| formula | space group | case | functional | remark | result | experimental value |
|---|---|---|---|---|---|---|
| AlAm2H7 | #15 | - | r²SCAN | - | magnetization M 1.4 μB/atom | - |
| Ag6Ba12N | #148 | - | r²SCAN | - | μ_0M 0.011 T; spin polarization at the Fermi level 14 % | - |
| Sn4PtPd3La2 | #115 | - | r²SCAN | - | La 5d orbital occupancy per atom 2.0; occupied La 5d band center relative to the Fermi level -2.22 eV; La 4f orbital occupancy per atom 0.2; occupied La 4f band center relative to the Fermi level -1.74 eV; Pd 4d orbital occupancy per atom 9.3; occupied Pd 4d band center relative to the Fermi level -3.42 eV | - |
| wurtzite zinc monoxide | #186 | Ag_Zn-Li_i pair | HSE | - | pairing energy (Ag_Zn[0] + Li_i[+] → (Ag_Zn-Li_i)[+], isolated defects minus complex) 0.31 eV; pairing energy (Ag_Zn[-] + Li_i[+] → (Ag_Zn-Li_i)[0], isolated defects minus complex) 0.83 eV | - |
| Mo2SrO7 | #14 | temperature: 300 | r²SCAN | - | lattice contribution to the thermal conductivity at room temperature, maximized over direction (Boltzmann equation, r2SCAN functional) 0.92 W/(m K); average lattice thermal conductivity κ_L at room temperature without isotope scattering (Boltzmann transport equation, r2SCAN) 0.77 W/(m K); τ_4ph⁻¹/τ_tot⁻¹ for heat-carrying modes (r2SCAN-BTE, T = 300 K) 30.7 %; MFP below which phonons contribute 50% of κ_lat at room temperature (r²SCAN, BTE) 4.0 nm; BTE-calculated LTC along the a axis at room temperature using r2SCAN 0.90 W/(m K); b-axis lattice thermal conductivity at room temperature from the Boltzmann transport equation with r2SCAN 0.63 W/(m K) | - |
| (100)-oriented K3HoP2O8 surface | #11 | terminated by a half layer of K over O, from the bulk band edges | HSE | 4f levels left out | surface electron affinity χ -1.7 eV | - |
| BaCaS2 | R-3m | - | r2SCAN+rVV10 | - | bulk elastic modulus 53 GPa | - |
| Cr2Ti3Ge3 | #193 | - | r²SCAN | - | magnitude of the Cr quadrupole coupling constant 3.21 MHz; max. NQR freq. (Cr) 1.60 MHz; electric field gradient (EFG) V_zz at germanium nuclei 7.64 ×10²¹ V/m²; EFG asymmetry parameter η at the Ge site 0.54; magnitude of the Ge quadrupole coupling constant 36.2 MHz; max. NQR freq. (Ge) 5.89 MHz | - |
| Ti5Mg2C3 | #166 | - | r²SCAN | - | Ti 3d orbital occupancy per atom 2.8; occupied Ti 3d band center relative to the Fermi level -2.19 eV; C 2p orbital occupancy per atom 3.4; occupied C 2p band center relative to the Fermi level -3.38 eV | - |
| Ni3CrHf4As4 | #6 | - | r²SCAN | - | formation energy per atom -0.8 eV atom⁻¹ | - |
| 4H-carborundum | - | C_i-O_i pair | HSE | - | ε(-/2-) − E_v 2.93 eV; E_c − ε(-/2-) 0.21 eV | - |
| Cd3TlCl7 | #12 | - | r2SCAN+rVV10 | - | formation energy per atom -1.3 eV atom⁻¹ | - |
| P63/mmc Ti2InN(0001) on P63/mmc WS2(0001) | - | - | r2SCAN+rVV10 | - | closest atomic contact across the interface 2.45 Å; interface dipole 0.485 eV | - |
| Al2Co | #225 | - | GGA-PBEsol | - | formation energy per atom -0.3 eV atom⁻¹ | - |
| P42/mnm NiF2(100) on Cmcm SnSe(010) | - | - | r2SCAN+rVV10 with HSE06 band edges | - | valence band offset of NiF2 with respect to SnSe -4.16 eV; conduction band offset of NiF2 with respect to SnSe 1.34 eV | - |
| Zn2Ag | #12 | - | r²SCAN | - | average QTAIM atomic volume of Ag 17.5 Å3; average QTAIM atomic volume of Zn 13.9 Å3 | - |
| SnZnCo2 | #225 | - | r²SCAN | - | absorption cross section per particle volume (C_abs/V) for a small sphere immersed in water, 400 to 700 nm 18 μm²/μm³; absorption cross section per particle volume (C_abs/V) for a small sphere immersed in water, 700 to 1350 nm 7.0 μm²/μm³ | - |
| dimercury sulfate (Hg2SO4) | #13 | - | vdW-DF-cx | - | a-axis lattice constant 6.277 Å; b 4.466 Å; cell parameter along the c axis 8.468 Å; crystallographic angle β 92.34 deg | a = 6.277, b = 4.429, c = 8.36 Å (single crystal, 295 K, single-crystal X-ray diffraction, on the paper's own axes) |
| Au2Pd8Fe | #12 | - | r²SCAN | - | mean atomic volume 15 Å^3/atom | - |
| Co3FeGe | #63 | - | r²SCAN | - | shear modulus G 97 GPa | - |
| Ti5Al | P-62m | - | r²SCAN | - | DOS at E_F 0.74 per eV per atom | - |
| glassy La16.9Hf14Si5.9O59.4N3.8 | - | - | r2SCAN+rVV10 | a learned potential made the glass; this method failed its lab check; its conductivities tend to be low | Allen-Feldman thermal conductivity at room temperature 0.683 W/(m K); thermal diffusivity at room temperature 0.312 mm²/s | - |
| Cu8Si25 | #166 | spin-paired calculation | r²SCAN | - | mass density 3.45 g/cm^3; cohesive energy 4.41 eV atom⁻¹; N(E_F) 0.098 per eV per atom | - |
| SnMgK2S4 | #121 | - | HSE | - | calculated energy band gap 3.7 eV | - |